Cs3Sb3O8 in P-3m1 by r²SCAN -> magnetic moment 0.00 μB per atom
Gd$_{2}$CSe in P6$_{3}$/mmc, no. 194 by PBE -> density 7.96 g/cm³, energy above competing phases 19 meV/atom, cohesive energy 5.56 eV/atom, states at Fermi level 0.06 per eV per atom
Pb$_{2}$Li$_{3}$ in P4/mmm, no. 123 by r²SCAN -> density 6.69 g/cm³, cohesive energy 2.36 eV/atom, states at Fermi level 0.303 per eV per atom
AlLiS$_{2}$ in I$\bar{4}$2d, no. 122 by r²SCAN -> density 2.06 g/cm³, energy above competing phases -87 meV/atom, cohesive energy 4.24 eV/atom
OsMg$_{2}$H$_{6}$ in R$\bar{3}$, no. 148 by r²SCAN+rVV10 -> formation energy -0.41 eV per atom
Ni$_{3}$PtSi$_{4}$ in Pm, no. 6, -1.2% (010) biaxial strain by GFN1-xTB (tight binding) (remark: doubtful: it relaxed to a cell whose proportions differ from the given one's by over 8%) -> energy relative to the unstrained cell 1.380 meV/atom, mean in-plane stress, positive in tension -1.392 GPa
CsCl in P6$_{3}$/mmc, no. 194 by PBE -> volume 54.0 Å³ per atom; vs experiment: CsCl (Pm-3m): volume 35.04 Å³/atom (diffraction)
TiSiS$_{4}$ in I$\bar{4}$, no. 82 by r²SCAN+D4 -> calculated band gap 1.64 eV
RbSbF$_{6}$ in R$\bar{3}$, no. 148 by r²SCAN -> hole self-trapping energy 1.59 eV, depth of the self-trapped hole's level 4.19 eV
ScCuLi$_{2}$O$_{4}$ in I$\bar{4}$m2, no. 119 by r²SCAN -> bulk modulus 138 GPa
AlRu$_{2}$Mo in Fm$\bar{3}$m, no. 225 by WC (remark: doubtful: the average over energy may be far from the value at the Fermi level itself, and can even change the other way) -> density of states within about 0.2 eV of the Fermi level 1.111 states/eV per atom
Mo$_{3}$Cs$_{2}$Sb$_{3}$ in P$\bar{6}$m2, no. 187 by a learned potential, quasi-harmonic to first order, on a structure that the potential relaxed and DFT didn't -> mean linear thermal expansion at 300 K by a learned potential 16.5 10⁻⁶/K, mean Grüneisen parameter at 300 K by a learned potential 1.21, thermal pressure coefficient at 300 K by a learned potential 1.53 MPa/K, thermal expansion along a at 300 K by a learned potential 18.4 10⁻⁶/K, thermal expansion along b at 300 K by a learned potential 18.4 10⁻⁶/K, thermal expansion along c at 300 K by a learned potential 12.7 10⁻⁶/K
Al$_{4}$Ru$_{5}$Ce in R$\bar{3}$m, no. 166 by r²SCAN -> volume 14.5 Å³ per atom
TmPd2In in Fm-3m by r²SCAN -> density 11.05 g/cm³, energy above competing phases -35 meV/atom, states at Fermi level 0.44 per eV per atom
β-BeO by r²SCAN -> density 2.91 g/cm³, cohesive energy 6.26 eV/atom; vs experiment: density 2.69 g/cm³ (beta, tetragonal); BeO (P63mc): cohesive energy 6.09 eV per atom
Mg2Zr2S5 in P-3m1 by r²SCAN -> formation energy -1.65 eV per atom
Ga$_{2}$PdLi in Fm$\bar{3}$m, no. 225, same cell size and shape as LiPdAl$_{2}$ by PBEsol -> lowest optical phonon at the zone centre (negative if imaginary) 155.2 cm⁻¹
FeLiAs in P4/nmm, no. 129 by PBE -> formation energy -0.47 eV per atom
SrPb3Te4 in Pm-3m by PET-OMAD-S (machine-learned potential) -> volume 34.2 Å³ per atom
MgGe$_{2}$ZrO$_{5}$ in P3m1, no. 156 by optB88-vdW -> calculated band gap 0.91 eV
TaVN2 in P-6m2 by PET-OMat-S (machine-learned potential) -> volume 9.8 Å³ per atom
Mn$_{3}$NiAgO$_{8}$ in R$\bar{3}$m, no. 166, element: Li by r²SCAN+U -> mean binding energy of Li in the voids 3.40 eV per atom, mean voltage on filling with Li 3.40 V, swelling on filling with Li 2.8 %, Li atoms taken up per formula unit 1, energy above rivals once filled with Li 95 meV per atom
SnSiS$_{2}$Se$_{2}$, 2D sheet, same cell size and shape as SnGeS$_{2}$Se$_{2}$ by HSE06 (remark: doubtful) -> ionization energy 6.77 eV
AgNaI$_{2}$ in Pmn2$_{1}$, no. 31 by r²SCAN -> electronic permittivity by r2SCAN 3.39
KIO$_{3}$ in R3c, no. 161 by r²SCAN -> static dielectric constant 9.2; vs experiment: KIO3 (P1): static permittivity 16.85 (298 K, at 2 MHz)
SnCuTb in P6$_{3}$mc, no. 186 by r²SCAN -> formation energy -0.69 eV per atom
B2 AlPd in Pm$\bar{3}$m, no. 221 by PBEsol -> logarithmic mean energy of the phonons that couple 13.4 meV, London penetration depth without defects 29 nm, coherence length without defects 2026 nm, product of λ and the phonons' mean square energy 143 meV²
InO$_{3}$H$_{3}$ in R3c, no. 161 by r²SCAN -> magnetic moment 0.00 μB per atom
Ta$_{2}$TiS$_{6}$ in P$\bar{3}$1m, no. 162 by r²SCAN -> width of the hyperbolic range of photon energy 0.50 eV, chroma C* 19, lightness L* 69, redness a* -4, yellowness b* 19, least plasma energy over polarisations 1.13 eV
RbHClF in Ima2, no. 46 by r²SCAN -> static dielectric constant 6.1
PbTiCSn in P3m1, no. 156 by PBE -> density of states within about 0.2 eV of the Fermi level 0.629 states/eV per atom
HfGe in Fm-3m by PBE -> density 10.37 g/cm³, energy above competing phases 53 meV/atom, cohesive energy 5.66 eV/atom, states at Fermi level 0.26 per eV per atom